## Gd2Rh6B [P4/mmm]
r2SCAN results
modulus of elasticity in shear: 76 GPa
Young's modulus E: 200 GPa

## TaVMoC2 [R3m, No. 160]
r2SCAN results
frequency of the lowest Γ-point optical mode (negative values denote imaginary frequencies): 107.5 cm^-1

## Rb2Cu3O4 [R-3m]
r²SCAN+rVV10 results
remark: the magnetic order is undecided
magnetization M: 0.33 μ_B/atom

## LiNiVF7 [C2, No. 5]
r²SCAN+U results
D_calc: 3.77 g cm⁻³
E_compound − E_competing phases: 14 meV/atom

## Li2Mg2GeO5 [P21], start: r²SCAN
GW (G0W0@r²SCAN) results
calculated bandgap: 6.80 eV

## gallium arsenate [I41md, No. 109]
a calculation of effective masses (r²SCAN on HSE06's structure, without spin-orbit coupling) results
mean hole effective mass mh*: 1.53 m_e
electron effective mass for density of states calculations: 0.27 m_e
electron effective mass in the lightest direction: 0.26 m_e
m*e along the heaviest axis: 0.29 m_e
energy of the next band above the CBM at the same k-point, relative to the CBM: 3.82 eV
DOS effective mass md* for holes: 1.52 m_e

## Ti3AlC [Pm-3m], -2.25% biaxial strain in the (001) plane
PET-OMAD-S (machine-learned potential) results
mean atomic volume: 13.7 Å^3/atom

## Sc2B2S [P-6m2]
r2SCAN results
magnetization M: 0.00 μ_B/atom

## double perovskite LiLa2TaO6
r2SCAN results
magnetization M: 0.00 μ_B/atom

## CaHgZnTe3 [P3m1, No. 156]
LDA results
mean atomic volume: 33.4 Å^3/atom

## Mn2(OH)3Br [P1, No. 1]
PBE results
D_calc: 2.94 g cm⁻³
E_compound − E_competing phases: 100 meV/atom
E_coh: 3.84 eV/atom

## Bi2S3, sheet, two layers, parallel, S over a deeper S
PBE+D3 results
binding energy per unit area between the two layers: 0.348 J/m2

## KLiTe [P4/nmm]
r²SCAN with spin-orbit coupling results
ΔE_valley (VBM, r2SCAN): 0.000 meV

## Pd3Sn [P-6m2, No. 187], -1.2% isotropic strain within the (0001) plane
PBE results
mean atomic volume: 17.7 Å^3/atom
experiment: unstrained Pd3Sn (Pm-3m): volume = 15.61 Å³/atom (diffraction)

## brannerite cadmium metavanadate
PBEsol results
static dielectric constant ε0: 22.3

## HgBC4N4 [R-3, No. 148]
r2SCAN results
D_calc: 1.59 g cm⁻³
E_compound − E_competing phases: 629 meV/atom
E_coh: 5.28 eV/atom

## vacancy-ordered double perovskite cesium hexachloroplumbate(IV) [Fm-3m, No. 225]
r2SCAN results
mean atomic volume: 32.6 Å^3/atom
experiment: volume = 31.57 Å³/atom (diffraction)

## cubic barium fluoride [Fm-3m, No. 225], at p = 4 GPa
PBEsol results
frequency of the lowest Γ-point optical mode (negative values denote imaginary frequencies): 211.2 cm^-1
average κL at 300 K: 13.94 W/m·K
κl,avg (300 K, no isotope scattering): 14.01 W/m·K
experiment: BaF2 (fluorite, Fm-3m) at ambient pressure: thermal conductivity = 12 W/(m K) (300 K)

## U3Rh2HgZn3 [P-62m, No. 189]
the free ion's multiplets results
theoretical free-ion effective moment per f ion at 300 K: 3.7 Bohr magnetons

## CsGa2F7 [P4/mmm]
r2SCAN results
remark: without LO-TO splitting
top zone-centre optical mode: 627 cm^-1

## Li2NiBN [Cmcm, No. 63]
PBE results
D_calc: 3.12 g cm⁻³
E_compound − E_competing phases: 135 meV/atom
E_coh: 4.36 eV/atom
D(EF): 0.08 per eV per atom

## BiSb3Te3 [R3m, No. 160]
r²SCAN+rVV10 results
magnetization M: 0.00 μ_B/atom

## PoTe2 [P-3m1, No. 164]
r²SCAN+rVV10 results
E_f: -0.02 eV/atom

## Sc5ZnGa [R3m, No. 160]
r2SCAN results
E_f: -0.28 eV/atom